DFT results

We ran PBEsol+DMFT on tetragonal Ni2 Sb2 Y1 (No. 129) and found that its calculated bandgap is 0.00 eV.
We ran r²SCAN on orthorhombic Nb14 Sb1 W1 (No. 65) and found that its 5p-projected electron count per Sb site in the occupied bands is 3.4 and its occupied Sb 5p band centre relative to E_F is -4.45 eV.
When LaRhCu4 (Cmmm) is calculated with r²SCAN, the maximum ρλ over the transport axes is 29.6 ×10⁻¹⁶ Ω m².
When tetragonal Ag8 Sb1 (No. 139) is calculated with r²SCAN, the calculated bandgap is 0.00 eV.
When the AuIn2(111)/1L SnSe junction is calculated with r2SCAN+rVV10 with HSE06 band edges (remark: this method failed a lab check: a barrier's change between two contacts, against spectra), the electron injection barrier is 0.656 eV and the hole injection barrier is 0.889 eV.
When P63/mmc MoTe2(0001) on R-3m KPrO2(0001) is calculated with r2SCAN+rVV10 with HSE06 band edges (remark: 4f levels left out), the valence band offset (film relative to the substrate) is -0.25 eV and the conduction band offset (film relative to the substrate) is -4.06 eV.
When rhombohedral I12 Pt1 Tb7 (No. 148) is calculated with r2SCAN+rVV10 (remark: has imaginary modes; may be too low, without LO-TO splitting), the maximum phonon frequency is 177 cm-1.
When tetragonal Ag5 Al1 Mg4 (No. 123) is calculated with r²SCAN, the EFG V_zz (Al) is -0.59 ×10²¹ V/m², the asymmetry parameter of the electric field gradient at Al is 0.00, the absolute value of eQV_zz/h at the aluminum nucleus is 2.08 MHz and the highest NQR transition frequency for Al is 0.625 MHz.
When amorphous silicon strontium oxynitride (Sr/(Si+Sr) = 0.06, N/(N+O) = 0.67) is calculated with r2SCAN+rVV10 (remark: a learned potential made the glass; this method failed its lab check; its conductivities tend to be low), the Allen-Feldman thermal conductivity at room temperature is 1.10 W/m·K and the thermal diffusivity (300 K) is 0.569 mm²/s.
We ran r²SCAN on Hf4TiC5 (I4/m) and found that its real part of the dielectric constant at a wavelength of 633 nm is 4.0 and its imaginary permittivity ε″ at 633 nm is 15.
When cubic Co1 P1 Ru1 (No. 216) is calculated with r²SCAN, the mean Bader basin volume V_Bader of Co is 10.6 Å3, the mean Bader basin volume V_Bader of Ru is 15.1 Å3 and the mean Bader basin volume V_Bader of P is 12.3 Å3.
When monoclinic Au2 Cu2 Pd3 (No. 12) is calculated with r²SCAN, the C46 is -12.1 GPa.
We ran r²SCAN on stannite Cu2HgSnS4 (T = 300 K) and found that its phonon frequency at which cumulative κ_lat reaches 50% of the total is 30 cm-1 and its phonon frequency at which cumulative κ_lat reaches 90% of the total is 97 cm-1.
We ran r2SCAN+rVV10 on triclinic C6H5NO5S (No. 2) and found that its bulk modulus B_0 is 22 GPa.
When monoclinic Br1 O4 Pb1 Tc1 (No. 12) is calculated with r2SCAN+rVV10 shifted to the HSE06 gap, the direct absorption onset at α = 1 μm⁻¹ is 2.88 eV, the calculated blueshift of the absorption onset from the bandgap is 0.21 eV, the direct absorption onset at α = 10 μm⁻¹ is 3.10 eV, the direct absorption coefficient at 589 nm is 0.00 per μm and the ideal solar cell efficiency for a 0.5 μm thick absorber with direct absorption only is 5.9 %.
When tetragonal Ba4 Sn1 Te5 (No. 139) is calculated with r2SCAN+rVV10, the in-plane (ab) hole effective mass is 0.17 m_0.
When Tl2Ba2CaCu2O8 (I4/mmm) is calculated with HSE06, the maximum magnitude of the atomic-sphere moment μ(Cu) is 0.65 Bohr magnetons.
Measurements on C6H10O (P212121) find a volume of 8.45 Å³/atom (150 K, diffraction). When C6H10O (P212121) is calculated with r2SCAN+rVV10, the cell volume per atom is 7.8 Å³/atom.
When cubic As7 Mn6 Ni16 (No. 225) is calculated with r²SCAN, the imaginary permittivity ε″ at 633 nm is 16.
When the XPS In 3d5/2 signal of triclinic ordered In0.5Ga1.5O3 (No. 2) is calculated with HSE06, the core-level-to-VBM binding energy difference is 439.10 eV.
We ran r²SCAN on the tetragonal Pd1 Sc2 Zr1(110) surface (No. 123) (d_slab = 11.6 Å) and found that its D(E) averaged from about 0.2 eV below to about 0.2 eV above E_F is 1.095 states/eV per atom.
When GeSbTe3 (P21/m) is calculated with r2SCAN+rVV10, the cell volume per atom is 30.4 Å³/atom.
When Ni at the Zn position (Ni_Zn) in cubic Be1 Se4 Zn3 (No. 215) is calculated with r2SCAN with HSE06 band edges, the ε(+/0) − E_v is 0.15 eV, the donor ionization energy (+/0) is 2.84 eV, the acceptor ionization energy (0/−) is 1.88 eV and the E_c − ε(0/−) is 1.11 eV.
When orthorhombic F5 Fe3 O1 (No. 65) is calculated with r2SCAN+U, the ratio of bulk modulus to shear modulus is 3.17, the longitudinal acoustic velocity is 6.32 km/s, the transverse speed of sound is 2.98 km/s, the average sound velocity is 3.36 km/s, the Θ_D is 439 K and the lower limit of lattice thermal conductivity is 1.3 W/m·K.
When rhombohedral F6 I1 Rb1 (No. 166) is calculated with r²SCAN, the lowest zone-centre optic mode frequency (negative when imaginary) is -96.33 cm-1, the direction-averaged optical dielectric constant is 2.286, the isotropically averaged refractive index n(λ → ∞) is 1.512 and the Δn (n_e − n_o) is 0.031.
When orthorhombic Sb4 Sc3 Zr1 (No. 65) is calculated with r2SCAN+rVV10, the unscreened plasma energy of the conduction electrons is 3.63 eV, the smallest eigenvalue of the unscreened plasma frequency tensor is 3.54 eV, the position of the lowest plasmon resonance is 16.02 eV, the opaque-surface solar absorptance α_sol is 56 %, the visible light transmission (VLT) through a 10 nm film is 28 % and the bandwidth of hyperbolic dispersion is 0.00 eV.
In experiments on Mg2SnO4 (alloy, Fd-3m), the static permittivity is 7.6 (microwave cavity). We ran r²SCAN on tetragonal magnesium orthostannate (No. 91) and found that its static dielectric constant κ is 8.0.
When orthorhombic Ag1 Cu1 Pd14 (No. 38) is calculated with r²SCAN, the maximum ρλ over the transport axes is 10.3 ×10⁻¹⁶ Ω m² and the spin polarization P of the electric current is 11 %.
We ran r²SCAN on Sr2Cu3Zn (Fmmm) and found that its volume-specific absorption cross-section σ_abs/V of a small sphere in H₂O (400–700 nm) is 28 μm²/μm³ and its volume-specific absorption cross-section σ_abs/V of a small sphere in H₂O (700–1350 nm) is 8.6 μm²/μm³.
When electron transport in tetragonal rubidium tetraperoxotantalate (No. 121) is calculated with r2SCAN with spin–orbit coupling, the 300 K Seebeck coefficient when doped to 1e+18 carriers per cubic centimeter is -612 μV K⁻¹, the 300 K Seebeck coefficient when doped to 1e+19 carriers per cubic centimeter is -414 μV K⁻¹, the 300 K Seebeck coefficient when doped to 1e+20 carriers per cubic centimeter is -224 μV K⁻¹ and the 300 K Seebeck coefficient when doped to 1e+21 carriers per cubic centimeter is -78 μV K⁻¹.
We ran r2SCAN+rVV10 on rhombohedral Au1 Bi1 In4 Se8 (No. 160) and found that its ratio of bulk modulus to shear modulus is 4.59, its longitudinal acoustic velocity is 3.51 km/s, its transverse speed of sound is 1.44 km/s, its average sound velocity is 1.63 km/s, its Θ_D is 162 K and its lower limit of lattice thermal conductivity is 0.40 W/m·K.
We ran r2SCAN+rVV10 on monoclinic N2 Te3 Y4 (No. 14) and found that its 4d-projected electron count per Y site in the occupied bands is 1.6, its VBM-referenced center of mass of the occupied Y 4d partial DOS is -2.36 eV, its 2p-projected electron count per N site in the occupied bands is 4.1, its VBM-referenced center of mass of the occupied N 2p partial DOS is -2.14 eV, its 5s-projected electron count per Te site in the occupied bands is 1.7 and its VBM-referenced center of mass of the occupied Te 5s partial DOS is -10.39 eV.